C₄H₇AgN₂O₃ (space group C222₁, No. 20) | r2SCAN+rVV10 shifted to the HSE06 gap | refractive index at 589 nm (along a): 1.73 | refractive index at 589 nm (along b): 1.77 | refractive index at 589 nm (along c): 1.75
Cl₆Li₂MnTl (space group P-1, No. 2) | r2SCAN+U+rVV10 shifted to the HSE06 gap | refractive index at 589 nm (at 48° from a): 1.70 | refractive index at 589 nm (at 29° from b): 2.15 | refractive index at 589 nm (at 31° from c): 2.40
Ga₂(TeO₃)₃·3H₂O (space group R3c, No. 161) | r2SCAN shifted to the HSE06 gap | refractive index at 589 nm (across c): 1.89 | refractive index at 589 nm (along c): 1.97
C₁₀H₁₀ClNO₃ (space group P-1, No. 2) | r2SCAN+rVV10 shifted to the HSE06 gap | refractive index at 589 nm (at 41° from a): 1.55 | refractive index at 589 nm (at 27° from c): 1.98 | refractive index at 589 nm (at 31° from b): 2.17
Ga(SH)S (space group Pna21) | r2SCAN shifted to the HSE06 gap | refractive index at 589 nm (along a): 2.19 | refractive index at 589 nm (along b): 2.21 | refractive index at 589 nm (along c): 2.24
Ga2V4O9 (space group C2/c) | r2SCAN+U shifted to the HSE06 gap | refractive index at 589 nm (along a): 2.26 | refractive index at 589 nm (along c): 2.33 | refractive index at 589 nm (along b): 2.51
LiTl4I5 (space group R-3m) | r2SCAN+rVV10 shifted to the HSE06 gap | refractive index at 589 nm (across c): 2.49 | refractive index at 589 nm (along c): 2.64
BiO₇Ru₂Y (space group Imma, No. 74) | r2SCAN shifted to the HSE06 gap | refractive index at 589 nm (along a): 2.12 | refractive index at 589 nm (along b): 2.65 | refractive index at 589 nm (along c): 2.39
r-BN (space group R3m) | r2SCAN+rVV10 shifted to the HSE06 gap | refractive index at 589 nm (across c): 2.10 | refractive index at 589 nm (along c): 1.70; vs expt.: BN (P63/mmc): refractive index = 2.0501 (single crystal, at 589 nm, in the basal plane, imaging spectroscopic ellipsometry); BN (phase not stated): refractive index = 2.05 (along c, at 540-3540 GHz)
O₅SSn₂ (space group P-42₁c, No. 114) | r2SCAN shifted to the HSE06 gap | refractive index at 589 nm (across c): 1.95 | refractive index at 589 nm (along c): 1.94
Cl₄GaTl (space group Pnma, No. 62) | r2SCAN+rVV10 shifted to the HSE06 gap | refractive index at 589 nm (along a): 1.88 | refractive index at 589 nm (along b): 1.83 | refractive index at 589 nm (along c): 1.84
BaS₃Zr (space group P6₃/mmc, No. 194) | r2SCAN+rVV10 shifted to the HSE06 gap | refractive index at 589 nm (across c): 2.53 | refractive index at 589 nm (along c): 1.83
Ca3InN3 (space group Cmcm) | r2SCAN shifted to the HSE06 gap | refractive index at 589 nm (along a): 3.81 | refractive index at 589 nm (along b): 2.50 | refractive index at 589 nm (along c): 2.47
Cs2MoSCl5 (space group I4mm) | r2SCAN+U+rVV10 shifted to the HSE06 gap | refractive index at 589 nm (across c): 2.03 | refractive index at 589 nm (along c): 2.60
CoLi₂O₈W₂ (space group P-1, No. 2) | r2SCAN+U shifted to the HSE06 gap | refractive index at 589 nm (at 35° from c): 2.15 | refractive index at 589 nm (at 36° from a): 2.21 | refractive index at 589 nm (at 60° from b): 2.29
Ra3SrTe4 (space group Cmmm) | r2SCAN shifted to the HSE06 gap + SOC | refractive index at 589 nm (along a): 2.51 | refractive index at 589 nm (along b): 2.51 | refractive index at 589 nm (along c): 2.50
CdTe₂Zn (space group P-4m2, No. 115) | r2SCAN shifted to the HSE06 gap + SOC | refractive index at 589 nm (across c): 3.02 | refractive index at 589 nm (along c): 3.05
Na₃PuRh₃S₈ (space group R-3m, No. 166) | r2SCAN shifted to the HSE06 gap | refractive index at 589 nm (across c): 3.54 | refractive index at 589 nm (along c): 2.88
Cs4RbK3Br8 (space group R-3m) | r2SCAN+rVV10 shifted to the HSE06 gap | refractive index at 589 nm (across c): 1.64 | refractive index at 589 nm (along c): 1.65
PSe₄Y (space group P-1, No. 2) | r2SCAN+rVV10 shifted to the HSE06 gap | refractive index at 589 nm (at 16° from c): 2.63 | refractive index at 589 nm (at 13° from b): 2.76 | refractive index at 589 nm (nearly perpendicular to the bc plane): 2.88
AsCa₂P (space group P3m1, No. 156) | r2SCAN+rVV10 shifted to the HSE06 gap | refractive index at 589 nm (across c): 2.77 | refractive index at 589 nm (along c): 5.51
GdO₈P₂Y (space group I-4m2, No. 119) | r2SCAN shifted to the HSE06 gap | refractive index at 589 nm (across c): 1.68 | refractive index at 589 nm (along c): 1.75
C₁₄H₁₄Cl₂CuN₂O₂ (space group P-1, No. 2) | r2SCAN+rVV10 shifted to the HSE06 gap | refractive index at 589 nm (at 37° from b): 1.62 | refractive index at 589 nm (at 44° from c): 1.82 | refractive index at 589 nm (at 33° from a): 1.90
KBiCl4 (space group C2/c) | r2SCAN shifted to the HSE06 gap + SOC | refractive index at 589 nm (at 33° from a): 1.91 | refractive index at 589 nm (along b): 1.96 | refractive index at 589 nm (at 54° from c): 1.96
In12Ga4Rh2O15 (space group Pmn21) | r2SCAN shifted to the HSE06 gap | refractive index at 589 nm (along a): 2.71 | refractive index at 589 nm (along b): 2.96 | refractive index at 589 nm (along c): 3.05
BaSb₂Sr₂ (space group P-3m1, No. 164) | r2SCAN+rVV10 shifted to the HSE06 gap | refractive index at 589 nm (across c): 3.43 | refractive index at 589 nm (along c): 3.35
GaTiVO6 (space group P42nm) | r2SCAN shifted to the HSE06 gap | refractive index at 589 nm (across c): 2.78 | refractive index at 589 nm (along c): 2.87
K2HgCl4·H2O (space group Pbam) | r2SCAN shifted to the HSE06 gap | refractive index at 589 nm (along a): 1.73 | refractive index at 589 nm (along b): 1.80 | refractive index at 589 nm (along c): 1.74; vs expt.: refractive index = 1.678 (at 589 nm, middle principal value), refractive index = 1.699 (at 589 nm, greatest principal value)
weberite-type Ca₂O₇Sb₂ | r2SCAN shifted to the HSE06 gap | refractive index at 589 nm (along a): 1.89 | refractive index at 589 nm (along b): 1.87 | refractive index at 589 nm (along c): 1.89
CdSnTe₄Tl₂ (space group I-42m, No. 121) | r2SCAN+rVV10 shifted to the HSE06 gap | refractive index at 589 nm (across c): 3.96 | refractive index at 589 nm (along c): 4.97
O₁₆P₄V₃ (space group P2₁/c, No. 14) | r2SCAN+U shifted to the HSE06 gap | refractive index at 589 nm (at 46° from c): 1.96 | refractive index at 589 nm (along b): 1.97 | refractive index at 589 nm (at 22° from a): 2.04
BaCaMgSe₃ (space group Cmcm, No. 63) | r2SCAN+rVV10 shifted to the HSE06 gap | refractive index at 589 nm (along a): 2.35 | refractive index at 589 nm (along b): 2.34 | refractive index at 589 nm (along c): 2.35